C22H17N (C2) was studied in r2SCAN+rVV10, where its volume equals 9 Å³ per atom. When it is measured, the volume is 9.67 Å³/atom (133 K, diffraction).

Cs2Pb(NO3)2Cl2 (I41/amd) was studied in r²SCAN, where its mean phonon frequency ⟨ω⟩ for Cs atoms equals 49 cm-1, its mean phonon frequency ⟨ω⟩ for Pb atoms equals 69 cm-1, its mean phonon frequency ⟨ω⟩ for N atoms equals 927 cm-1, its mean phonon frequency ⟨ω⟩ for Cl atoms equals 118 cm-1 and its mean phonon frequency ⟨ω⟩ for O atoms equals 450 cm-1.

151Eu Mössbauer spectroscopy of ClEu2H3 (P-3m1) was studied in r²SCAN, where its Eu isomer shift δ (vs. EuF3) equals -11.5 mm/s, its quadrupole coupling eQV_zz at the Eu site equals 12.77 mm/s, its europium electric field gradient (Vzz) equals 10.2 ×10²¹ V/m² and its quadrupole asymmetry parameter for europium equals 0.00.

C4H8Br2CuN2O4 (C2/c) was studied in r2SCAN+rVV10, where its C 2p PDOS per atom integrated over occupied states equals 2.5, its occupied C 2p band centre relative to the VBM equals -5.78 eV, its O 2p PDOS per atom integrated over occupied states equals 4.8, its occupied O 2p band centre relative to the VBM equals -4.52 eV, its Br 4p PDOS per atom integrated over occupied states equals 5.6 and its occupied Br 4p band centre relative to the VBM equals -1.26 eV.

Within r²SCAN, Au4CaCd2 (I4/mmm) is found to have a formation energy of -0.5 eV per atom.

Within r²SCAN, GaHfIrRu (F-43m) is found to have a vib. free energy (50 K) of 30 meV atom⁻¹, a vib. free energy (100 K) of 26 meV atom⁻¹, a vib. free energy (200 K) of 8 meV atom⁻¹, a vib. free energy (298 K) of -21 meV atom⁻¹, a vib. free energy (600 K) of -154 meV atom⁻¹ and a vib. free energy (1000 K) of -389 meV atom⁻¹.

Nb2Ag (Fmmm) was studied in r²SCAN, where its volume equals 18 Å³ per atom.

AgCu5Ni (R3m) was studied in HSE, where its calculated band gap equals 0.0 eV.

Within AM05, MgMoN2 (P63/mmc) (+1% uniaxial strain along [0001]) is found to have a min. optical phonon freq. at Γ (imag. as negative) of 119.2 cm-1, a mean electronic dielectric constant ε∞ of 11.28 and a zero-frequency electronic refractive index (directional average) of 3.359.

S_{i} migration in boron nitride (BN) (zinc-blende, charge state +2, unpaired electrons: 2) was studied in RPA+ on r2SCAN's orbitals (remark: If the spin changes on the way, to 0 unpaired electrons, the barrier in r2SCAN could be as low as 4.10 eV; If the spin changes on the way, to 0 unpaired electrons, the barrier in HSE06 could be as low as 4.08 eV; The program warned of lost_moment; this method missed its lab check), where its activation energy for 3D migration equals 4.80 eV.

GeMnOSe (P4/nmm) was studied in r2SCAN+rVV10, where its Ge NQCC (absolute value) equals 158 MHz, its highest-frequency Ge NQR line equals 26.3 MHz, its oxygen electric field gradient (Vzz) equals 3.55 ×10²¹ V/m², its quadrupole asymmetry parameter for oxygen equals 0.00, its O NQCC (absolute value) equals 2.19 MHz and its highest-frequency O NQR line equals 0.658 MHz.

iridium trioxide (IrO3) (P6322) was studied in GGA-PBEsol, where its calculated band gap equals 0.0 eV.

PbO2 (I41/amd) (+1.5% biaxial strain in the (100) plane) was studied in r²SCAN, where its volume equals 16 Å³ per atom. In experiments on unstrained PbO2 (P42/mnm), the volume is 13.88 Å³/atom (diffraction).

CsF6GaSn (P1) was studied in GGA-PBEsol, where its min. optical phonon freq. at Γ (imag. as negative) equals 44.27 cm-1, its mean electronic dielectric constant ε∞ equals 2.509 and its zero-frequency electronic refractive index (directional average) equals 1.584.

Within r²SCAN, a (100)-oriented AsGe3P3 surface (Pnma) is found to have an E_surf of 0.3 J m⁻².

Within r²SCAN, Ba2Zn5Ge (Cmcm) is found to have a barium 5d density of states at the Fermi energy per eV per barium atom of 0.93, a zinc 3d density of states at the Fermi energy per eV per zinc atom of 0.006, a germanium 4s density of states at the Fermi energy per eV per germanium atom of 0.020 and a germanium 4p density of states at the Fermi energy per eV per germanium atom of 0.50.

Pd7Sn (Fm-3m) was studied in r²SCAN, where its shear modulus of elasticity equals 43.6 GPa, its modulus of elasticity in tension equals 121 GPa, its lateral contraction ratio ν equals 0.39, its D_calc equals 11.6 g/cm^3, its bulk modulus B equals 176 GPa and its universal anisotropy equals 2.0.

B4GdRu4 (I41/acd) was studied in r²SCAN, where its d ln μ/d ln V of the magnetic moment μ equals 0.04 and its bulk modulus B equals 255 GPa.

Within r²SCAN, AuFe5Pt4 (P4/mmm) is found to have an average QTAIM charge of Fe of 0.75 e, an average QTAIM charge of Pt of -0.78 e and an average QTAIM charge of Au of -0.62 e.

CsCu2P (I41/amd) (at 1 GPa) was studied in B3PW91, where its calculated band gap equals 2.1 eV.

Within HSE, Hf-site Mg next to Hf-site Ba in monoclinic hafnium oxide (P21/c) is found to have a metastable (3-/4-) level relative to the valence band maximum of 2.64 eV and a metastable (3-/4-) level's depth below the conduction band minimum of 3.05 eV.

ZrN (100) on ZrSiO4 (110) was studied in r2SCAN+rVV10 (remark: this method failed a lab check: work of separation), where its W_sep equals 1.15 J m⁻².

Within r²SCAN, MgIrGa3 (P21/m) is found to have a volume of 17 Å³ per atom.

Fe3Co4 (R3m) was studied in r2SCAN + SOC, where its MAE/V equals -0.29 MJ/m³, its MAE equals -0.021 meV per magnetic atom and its spin-only saturation magnetization μ₀M_s equals 2.36 T.

Within r²SCAN, RbNaMoO4 (P21/m) is found to have a VB1–VB2 splitting of 0.00 eV.

The (101) surface of Nb2RuB2 (P4/mnc) (ending in B over Nb) was studied in r²SCAN, where its E_surf equals 2.7 J m⁻².

Cu2HfZr3 (P4/mmm) was studied in r²SCAN, where its N(EF) including spin-orbit coupling equals 0.82 per eV per atom and its cohesive energy Ec including the spin-orbit interaction equals 5.17 eV per atom.

Ba2O6SrU (P21/c) was studied in r²SCAN, where its rms atomic displacement of barium per Cartesian direction at 0 K equals 0.039 angstrom, its rms atomic displacement of strontium per Cartesian direction at 0 K equals 0.038 angstrom, its rms atomic displacement of uranium per Cartesian direction at 0 K equals 0.026 angstrom and its rms atomic displacement of oxygen per Cartesian direction at 0 K equals 0.066 angstrom.

Fe7Co3Al10 (P2/m) was studied in r²SCAN, where its volume equals 12 Å³ per atom.

Within r²SCAN, AlIn4Sc5 (P4/mmm) is found to have a scandium 3d density of states at the Fermi energy per eV per scandium atom of 0.80, an indium 5s density of states at the Fermi energy per eV per indium atom of 0.018, an indium 5p density of states at the Fermi energy per eV per indium atom of 0.19 and an aluminum 3p density of states at the Fermi energy per eV per aluminum atom of 0.16.

O6Pt2Zr (P-31m) was studied in r²SCAN, where its electron DOS mass mde equals 2.2 m0, its effective density of states at the conduction band edge at 300 K equals 8.5e+19 cm^-3, its spacing of the two lowest CBs equals 0.00 eV, its effective mass (holes) equals 3.6 m0, its density-of-states mass md* for holes equals 12 m0 and its valence band effective density of states Nv at 300 K equals 1.1e+21 cm^-3.

Within G₀W₀@r2SCAN+U, CuFeS2 (I-42d) (on the r2SCAN structure) is found to have a calculated minimum direct band gap of 1.32 eV. In the lab, CuFeS2 (I-42d) shows a smallest direct gap of 0.76 eV (film, spectroscopic ellipsometry).